| Compound | Space group | Case | Functional | Result | experiment |
|---|---|---|---|---|---|
| CSi3 | P-4m2 | - | GGA-PBEsol | wavenumber of the lowest-lying optical phonon at the Brillouin zone centre (negative if imaginary) 178.9 cm⁻¹ | - |
| LaB2N3 | P-62m | wavelength: 1550 | crystal optics for second-harmonic generation (r²SCAN's bands, shifted to HSE06's gap) | birefringence at a wavelength of 1550 nm 0.097; min. phase-matched λ_2ω 533 nm | - |
| RuO2 | P42/mnm | - | PW91 | mean density of states in a window of roughly ±0.2 eV centred on E_F 0.553 states/eV per atom | - |
| GdZrTl | P63/mmc | - | GGA-PBE | density 9.57 g/cc; ΔE vs. competing phases 155 meV per atom; crystal binding energy relative to isolated atoms 4.07 eV/atom; total DOS at the Fermi energy 0.70 per eV per atom | - |
| Na4Mn4P3N | C2/m | - | r²SCAN | maximum local magnetic moment 3.41 Bohr magnetons; J_s 0.00 T; energy of the lowest non-ferromagnetic order relative to the ferromagnetic state -573 meV per magnetic atom | - |
| scotlandite (lead sulphite) | - | (010) slab, d_slab = 10.8 Å | HSE06@PBE | calculated smallest direct gap 4.165 eV | - |
| DyScOS2 | P4/nmm | - | Slack's formula on r²SCAN's elastic constants | lattice thermal conductivity at 300 K from the Slack model 4.7 W m⁻¹ K⁻¹ | - |
| KSr2Cu2Cl2 | P-6m2 | - | r²SCAN | magnetic moment 0.00 μ_B/atom | - |
| YCuAs2 | P21/m | - | r²SCAN | enthalpy of formation -0.93 eV/atom | - |
| GdCo2P2 | I4/mmm | - | r²SCAN | K_0 150 GPa | - |
| NiI2 (nickelous iodide) | C2/m | uniaxially strained by -1.6% along [100] | rVV10 | largest on-site spin moment 1.249 Bohr magnetons; E_strained − E_unstrained 1.474 meV per atom; applied uniaxial stress (σ > 0 for tension) -1.005 GPa | unstrained NiI2 (C2/m): ordered moment = 1.6 μB (for Ni, 4.2 K) |
| B1 common salt | - | +3% [111] uniaxial strain, lateral dimensions fixed | GGA-PBEsol | ε(0) 6.3 | unstrained NaCl (Fm-3m): static permittivity = 5.9 |
| Ba2ZnBi2 | Ibam | - | r²SCAN+rVV10 | calculated smallest direct gap 0.59 eV | - |
| CaCN2 (calcium carbodiimide) | R-3m | - | GGA-PBEsol | elastic stiffness c33 211.1 GPa; elastic stiffness c44 6.51 GPa; ν_H 0.382 | - |
| HfCo3B2 | P6/mmm | - | GGA-PBE | K_0 255 GPa | - |
| Nb2AsP | P-6m2 | - | GGA-PBEsol | atomic volume 16.3 A^3/atom | - |
| KMn2O4 | C2/c | - | r²SCAN+U | density 4.11 g/cc | - |
| HfIrPd2 | P4/mmm | (101) slab | r²SCAN | γ_surf 2.33 J m-2 | - |
| CsO (caesium peroxide) | Immm | (001) plane strained biaxially by +2.4% | BLYP+D3 | atomic volume 29.3 A^3/atom | unstrained CsO (Immm): volume = 26.11 Å³/atom (diffraction) |
| ScBiPo3 | C2/m | - | r²SCAN, of the electrons alone, at long wavelengths | optical birefringence 1.015; refractive index n 4.413 | - |
| ScAs (scandium monoarsenide) | Fm-3m | at the lattice parameters of ScP | GGA-PBEsol | mean density of states in a window of roughly ±0.2 eV centred on E_F 0.136 states/eV per atom; free-carrier plasma energy averaged over all directions 3.552 eV; orientation-averaged ρλ product 31.11 10⁻¹⁶ Ω m² | - |
| Mn3Fe3SnGe | P-6m2 | m/n superlattice, m = 1, n = 1 | MACE-MPA-0 (machine-learned potential) | G_Hill 48.89 GPa; E_Hill 123.9 GPa; elastic stiffness c11 168.4 GPa; elastic stiffness c12 79.48 GPa; elastic stiffness c13 34.56 GPa; elastic stiffness c33 168.9 GPa | - |
| MgIr2In | Fm-3m | - | r²SCAN | atomic volume 15.7 A^3/atom | - |
| Ba(SH)2 (barium sulfhydrate) | P21/m | - | r²SCAN+rVV10 | density 2.96 g/cc; crystal binding energy relative to isolated atoms 3.72 eV/atom | - |